First-principles data

monoclinic Rb₂CeAu₂Se₄ [C2/m] was studied in HSE, where its calculated band gap equals 0.9 eV.
hexagonal La₃In [P6₃/mmc] was studied in r²SCAN, where its calculated band gap equals 0.0 eV. In the lab, La3In (Pm-3m) shows a band gap of 0 eV (a metal, no gap).
tetragonal Hf₂Zr₄Ru₇Ag₂ [I4/mmm] was studied in r²SCAN, where its calculated band gap equals 0.0 eV.
triclinic C₅H₇N₁₁O₆ [P1̄] (at 2 GPa) was studied in HSE06+D3(BJ) (remark: doubtful: the cell isn't fully relaxed), where its calculated band gap equals 3.1 eV.
Within r²SCAN+rVV10, trigonal CsRbNaAs [P3̄m1] is found to have a calculated band gap of 0.6 eV.
Within HSE, tetragonal ZnIn₂GeP₄ [I4̄2m] is found to have a calculated band gap of 1.7 eV.
Within HSE, the (11-20) surface of VSnO2 [R-3m] (6.1 Å film) is found to have a calculated band gap of 0.0 eV.
Within HSE, Au2AlGaSSe3 [P1] (on the lattice of Ag2AlGaSSe3) is found to have a calculated band gap of 2.3 eV.
Zr2CrWTa4C8 [P-1] (-3% biaxial strain in the (001) plane) was studied in OFR2, where its calculated band gap equals 0.0 eV.
Within r²SCAN+rVV10, cubic GeTe [Fm-3m] is found to have a calculated band gap of 0.1 eV. As measured, GeTe (amorphous) has an optical gap of 0.52 eV (298 K, photon energy where absorption coefficient is 100 cm-1).
double perovskite Sr₂CaWO₆ [P2₁/c] was studied in HSE, where its calculated band gap equals 4.7 eV. In experiments on Sr2CaWO6 (P21/c), the optical gap is 3.6 eV (at room temperature, from the onset of optical absorption).
The (010) surface plane of orthorhombic Sc₂Ru₃Al [Cmmm] (13.1 Å film) was studied in HSE, where its calculated band gap equals 0.0 eV.
InPd2Cu [Fm-3m] was studied in LDA, where its calculated band gap equals 0.0 eV.
rhombohedral ordered CdTe₀.₅S₀.₅ [R3m] was studied in G0W0 with spin-orbit coupling, where its calculated band gap equals 0.9 eV.
tetragonal Cu₂ZnNiO₄ [P4₁22] was studied in HSEsol, where its calculated band gap equals 2.8 eV.
Within TASK, ZrPdSn [F-43m] (+2% biaxial strain in the (111) plane, other dimensions held) is found to have a calculated band gap of 0.5 eV.
Within HSE, orthorhombic ordered Hf₂In₀.₅Al₀.₅ [Cmmm] is found to have a calculated band gap of 0.0 eV.
trigonal Pu₃TeBr₇ [P3m1] was studied in HSE, where its calculated band gap equals 2.6 eV.
Within HSE, orthorhombic lanthanum indium oxide (-2.25% uniaxial strain along [100]) is found to have a calculated band gap of 4.4 eV.
YRhGa4 [Pmma] was studied in r²SCAN, where its calculated band gap equals 0.0 eV.
Within HSE, rhombohedral Zn₃In₂Se₆ [R3] is found to have a calculated band gap of 1.9 eV.
monoclinic Y₆Si₂AsS₃ [C2/m] was studied in r²SCAN, where its calculated band gap equals 0.0 eV.
Within HSE, Sr2Mn2P2N [C2/m] is found to have a calculated band gap of 0.0 eV.
monoclinic NiSe₂O₅ (nickel(II) diselenite) [C2/c] was studied in r²SCAN+U, where its calculated band gap equals 3.5 eV.